Calculated properties

Formula, Symmetry, System, Theory, Remark, Result, experiment
tetragonal TaRu₂Pt, P4/mmm, -, DFT-r2SCAN, -, shear modulus 175 GPa; Young's modulus 440 GPa; Poisson ratio 0.26; density 16.3 g/cm³; hydrostatic bulk modulus 303 GPa; universal anisotropy index 0.50, -
tetragonal Ba₃ZrS₅, I4/mcm, "(112) face, half a layer of Ba₄S₂ termination above 2 S", r²SCAN+rVV10, -, tensile surface stress averaged over directions 0.0 N/m, -
ZrSnSSe₃, -, "2D sheet, +1% uniaxial strain in its plane, at right angles to a shortest lattice vector", DFT-PBEsol, -, "energy relative to the unstrained cell 0.602 meV/atom; uniaxial stress, positive in tension 0.498 N/m", -
tetragonal AgAl₃As₂Te₂, P4̄m2, -, GW (G0W0@r²SCAN), -, computed least direct gap 1.97 eV; quasiparticle weight at valence top 0.78; quasiparticle weight at conduction bottom 0.80; computed band gap with spin-orbit coupling 1.81 eV; computed least direct gap with spin-orbit coupling 1.85 eV, -
WIr₃/ZnSe(110) interface, -, -, DFT-r2SCAN, -, interface energy 2.03 J/m², -
monoclinic HoCCl₆, P2₁/m, -, r²SCAN+rVV10, -, volume 25 Å³/atom, -
Hf6InN, R-3, -, DFT-r2SCAN, -, density 12.68 g/cm³; energy above competing phases 67 meV/atom; cohesive energy 6.22 eV/atom; states at Fermi level 0.74 per eV per atom, -
low cristobalite (SiO₂), -, +2% biaxial strain in the (100) plane, DFT-PBEsol, -, volume 16 Å³/atom, unstrained SiO2 (P41212): volume 14.27 Å³/atom (diffraction)
hexagonal LaFeNi₃Cu, P6̄m2, -, DFT-r2SCAN, -, "electrons per atom (filled shells, Ni 3d) 8.8; band centre from the Fermi level (filled shells, Ni 3d) -1.97 eV; electrons per atom (filled shells, Cu 3d) 9.7; band centre from the Fermi level (filled shells, Cu 3d) -3.29 eV", -
CuIn3Sb2Te2, P-4m2, at 600 K, r²SCAN+rVV10, -, median free path (heat carriers) 54 nm; median speed (heat carriers) 1.8 km/s; median lifetime (heat carriers) 30 ps, -
monoclinic C₉H₁₂O₃S, P2₁, -, r²SCAN+rVV10, -, field gradient Vzz (S) 16.1 ×10²¹ V/m²; field gradient's asymmetry (S) 0.57; quadrupole coupling size (S) 27.0 MHz; highest NQR line (S) 14.2 MHz, -
tetragonal Zr₃Pt₄Sb₄, I4̄2m, free holes, r²SCAN + spin-orbit coupling, "The undoped crystal's own electrons and holes change the coefficient by 10 μV/K or more up to 10¹⁸ per cm³ at 900 K, and the second set's often at heavier doping and lower temperature too. Those values hang on the gap, and on giving electrons and holes the same relaxation time. HSE06 gives these bands a gap of 1.31 eV", highest power factor over relaxation time (300 K) 15 ×10¹⁰ W/(m K² s); highest power factor over relaxation time (600 K) 33 ×10¹⁰ W/(m K² s); highest power factor over relaxation time (900 K) 45 ×10¹⁰ W/(m K² s), -
monoclinic Rb₂UAs₂S₆, C2/m, -, r²SCAN+rVV10 shifted to the HSE06 gap, -, computed onset above band gap 0.28 eV; onset of direct absorption at 10 per μm 2.16 eV; direct absorption at 589 nm 3.6 per μm; efficiency of an ideal solar cell 0.5 μm thick by direct absorption 18.5 %, -
Ra2CrNpO6, Fm-3m, -, DFT-HSE06, -, sizes of the largest moments within atomic spheres (Cr) 2.49 μB; sizes of the largest moments within atomic spheres (Np) 1.82 μB, -
trigonal Y₂PdAl₆, P3̄m1, -, DFT-r2SCAN, -, plasma frequency 3.94 eV; rms Fermi velocity 5.33 ×10⁵ m/s; resistivity times mean free path 18.3 ×10⁻¹⁶ Ω m²; lowest plasma frequency 3.72 eV; highest plasma frequency 4.04 eV; resistivity times mean free path along best axis 18.1 ×10⁻¹⁶ Ω m², -
orthorhombic RbPuF₄, Pnma, -, r²SCAN+U, -, computed band gap 1.7 eV, -